* Hf4Mo (space group R-3m, rhombohedral): PBEsol+DMFT Sommerfeld parameter γ 9.745 mJ/(mol K²)
* Ta3NbN2 (space group P3m1): PBEsol+DMFT Sommerfeld parameter γ 4.932 mJ/(mol K²)
* Co2Ni2Ru (space group R-3m, rhombohedral), +1.6% biaxial strain in the (0001) plane, other dimensions held: PBEsol+DMFT Sommerfeld parameter γ 69.30 mJ/(mol K²)
* CrMoAs2 (space group Pmc21), at 8 GPa: PBEsol+DMFT Sommerfeld parameter γ 11.996 mJ/(mol K²)
* Pd2SrZr (space group P4/mmm, tetragonal), -1.5% biaxial strain in the (001) plane: PBEsol+DMFT Sommerfeld parameter γ 5.760 mJ/(mol K²)
* Al4IrRh (space group C2/m, monoclinic): PBEsol+DMFT Sommerfeld parameter γ 3.036 mJ/(mol K²)
* Hf4MoN4V (space group Cm, monoclinic): PBEsol+DMFT Sommerfeld parameter γ 12.52 mJ/(mol K²)
* CCr2Ta (space group Cmmm, orthorhombic): PBEsol+DMFT Sommerfeld parameter γ 12.800 mJ/(mol K²)
* AgTi2 (space group I4/mmm, tetragonal), -1.5% uniaxial strain along [001]: PBEsol+DMFT Sommerfeld parameter γ 4.323 mJ/(mol K²)
* AsHfNbP (space group P63mc, hexagonal), on the lattice of HfZrAsP: PBEsol+DMFT Sommerfeld parameter γ 4.856 mJ/(mol K²)
* HfVInC (space group P-3m1): PBEsol+DMFT Sommerfeld parameter γ 7.828 mJ/(mol K²)
* CoGe3La (space group I4mm, tetragonal): PBEsol+DMFT Sommerfeld parameter γ 4.760 mJ/(mol K²) [measured: Sommerfeld coefficient 4.4 mJ/(mol K²)]
* ZrNbCAs (space group P-3m1), P-3m1 order with 10% unlike pairs: PBEsol+DMFT Sommerfeld parameter γ 1.756 mJ/(mol K²)
* Fe2GaTi (space group Fm-3m, cubic), -1.5% biaxial strain in the (001) plane: PBEsol+DMFT Sommerfeld parameter γ 19.992 mJ/(mol K²)
* CoIrNi2 (space group P4/mmm, tetragonal): PBEsol+DMFT Sommerfeld parameter γ 30.788 mJ/(mol K²)
* copper(II) sulphide (CuS) (space group P63mc, hexagonal), -1.2% biaxial strain in the (0001) plane: PBEsol+DMFT Sommerfeld parameter γ 3.624 mJ/(mol K²)